r2SCAN meta-GGA gives tetragonal Fe2CuTlSe2S2 [I-4m2] an energy above competing phases of 32 meV/atom.
r²SCAN with HSE06 band edges predicts that Al on Si's site in Ca4SiN4 [P21/c] (remark: further charges may be stable) has a transition level above valence band (0/-1) of 0.73 eV and a transition level below conduction band (0/-1) of 1.74 eV.
r2SCAN meta-GGA gives a (0001) slab of rhombohedral PdMgF6 [R-3] (top layer a half-occupied layer of Mg, then 3 F) a surface energy of 0.7 J/m2.
DFT-LDA gives a neutral phosphorus vacancy in a sheet of ZnPS3 (30-atom cell) an ionization energy of 5.1 eV.
r2SCAN meta-GGA predicts that monoclinic C4H6S4 [P2_1/c] has a r2SCAN gap without the coupling of 1.07 eV.
GGA-PBEsol gives trigonal Sn8PtNi7 [P-3m1] (-2.25% uniaxial strain along [1-100]) a volume of 17 Å³/atom.
HSE06 hybrid DFT predicts that a (10-10) slab of trigonal AlSc2F9 [P-3m1] (top layer a half-occupied layer of F, then F, from the bulk band edges) has a surface ionization energy of 11.9 eV.
HSE06 hybrid DFT predicts that tetragonal MoRb2Cl4Br2 [I4/mmm] (on the lattice of Cs2MoCl4Br2) has a net magnetic moment of 0.2 μB/atom.
r2SCAN meta-GGA predicts that spinel LiTi2O4 [Fd-3m] has a volume of 11 Å³/atom. In the lab, it shows a volume of 10.55 Å³/atom (diffraction).
r2SCAN meta-GGA gives orthorhombic Zn2Cu [Pnma] a colour CIELAB (L*) of 75, a colour CIELAB (a*) of 23, a colour CIELAB (b*) of -10 and a colour CIELAB (C*) of 25.
r2SCAN meta-GGA predicts that orthorhombic Pt2Rh2Ru [Immm] has an absorption of a small sphere in water (400 to 700 nm) of 7.0 μm²/μm³ and an absorption of a small sphere in water (700 to 1350 nm) of 1.4 μm²/μm³.
r2SCAN meta-GGA gives monoclinic TbLi2SbS4 [P2/m] (remark: 4f levels left out) an energy above hull of 29 meV/atom, a density of 4.27 g/cm³ and a formation energy with spin-orbit coupling of -1.417 eV/atom.
r²SCAN+U gives CuCoTeO6 [Pc] a Curie Weiss temperature of -55 K.
HSE06 hybrid DFT predicts that hexagonal SnCoMg2 [P6_3/mmc] has an elastic constant C33 of 112.4 GPa, an elastic constant C44 of 50.48 GPa, a Poisson's ratio (Hill average) of 0.269, a longitudinal speed of sound in a polycrystal of 5.179 km/s, a transverse speed of sound in a polycrystal of 2.912 km/s and an elastic Debye temperature of 369.1 K.
r²SCAN+rVV10 with HSE06 band edges gives a cubic VTc(100)/trigonal Te(10-10) stack (remark: this method failed a lab check: a barrier's change between two metals on one substrate) an electron barrier of 0.424 eV and a hole barrier of -0.0128 eV.
r2SCAN meta-GGA gives orthorhombic In2ZnAu8 [Immm] a unscreened plasma energy of free electrons of 7.02 eV, a least unscreened plasma energy over polarisations of 5.98 eV, a plasmonic quality −ε1/ε2 at 633 nm of 1.6, a sunlight absorbed by an opaque piece of 20 %, a daylight through a 10 nm film of 32 % and a width of hyperbolic range of 0.00 eV.